Computed values

formula; space group; case; measured; theory; result
Bi2ZrS5; C2/m; -; -; r²SCAN+rVV10; "density ρ 5.12 g/cc; E_coh per atom 4.19 eV/atom"
ThAu2N; Cmcm; -; -; r2SCAN; "density ρ 13.21 g/cc; energy relative to competing phases -4 meV atom⁻¹; E_coh per atom 5.47 eV/atom; N(E_F) 0.21 per eV per atom"
KBS2; C2/c; -; -; r²SCAN+rVV10; "density ρ 2.20 g/cc; energy relative to competing phases 53 meV atom⁻¹; E_coh per atom 4.31 eV/atom"
Li3Mg2Hg; P3m1; -; -; r2SCAN; "density ρ 3.98 g/cc; energy relative to competing phases 11 meV atom⁻¹; E_coh per atom 1.64 eV/atom; N(E_F) 0.34 per eV per atom"
ReSeS; F-43m; NM calculation; -; r²SCAN+rVV10; "density ρ 8.80 g/cc; E_coh per atom 5.17 eV/atom"
CsSrCl3; Imma; -; -; r²SCAN+rVV10; "density ρ 3.12 g/cc; energy relative to competing phases 22 meV atom⁻¹; E_coh per atom 4.02 eV/atom"
NaCl; I4/mcm; -; NaCl (Fm-3m): density = 2.165 g/cm³ (printed as relative density), cohesive energy = 153 kcal/mol (six-coordinate structure); r2SCAN; "density ρ 1.60 g/cc; energy relative to competing phases 74 meV atom⁻¹; E_coh per atom 3.21 eV/atom"
delafossite CuAlO2; R-3m; -; density = 5.06 g/cm³ (delafossite); vdW-DF-cx; "density ρ 5.09 g/cc; energy relative to competing phases -31 meV atom⁻¹"
FeVMoO7; R3; -; -; r2SCAN; "density ρ 3.00 g/cc; energy relative to competing phases 7 meV atom⁻¹; E_coh per atom 5.60 eV/atom"
AgS; P-3m1; -; -; r²SCAN+D4; "density ρ 5.68 g/cc; N(E_F) 0.266 per eV per atom"
Y2In; P63/mmc; -; a = 5.36, c = 6.765 Å (powder); PBE; "density ρ 5.709 g/cc; mean nearest-neighbour (NN) spacing 3.202 Å; a 5.395 Å; lattice parameter c 6.753 Å; mean bond length at the Y site for 11-fold coordination 3.454 Å"
Fe2In3Ga3S12; P63; -; -; r2SCAN; "density ρ 3.92 g/cc; energy relative to competing phases 74 meV atom⁻¹; E_coh per atom 3.68 eV/atom; N(E_F) 0.02 per eV per atom"
ThI3Cl; P41; -; -; r²SCAN+rVV10; "density ρ 5.97 g/cc; energy relative to competing phases 38 meV atom⁻¹; E_coh per atom 4.06 eV/atom"
Hf3Mo3Ge2As; P-6; -; -; r2SCAN; "density ρ 11.33 g/cc; E_coh per atom 5.76 eV/atom; N(E_F) 0.782 per eV per atom"
V2NiBeSi2; P-4m2; -; -; r²SCAN+rVV10; "density ρ 5.41 g/cc; energy relative to competing phases -1 meV atom⁻¹; E_coh per atom 5.26 eV/atom; N(E_F) 0.16 per eV per atom"
Zr3Nb2Ga3; P63/mcm; -; -; PBEsol; "density ρ 7.56 g/cc; N(E_F) 0.58 per eV per atom"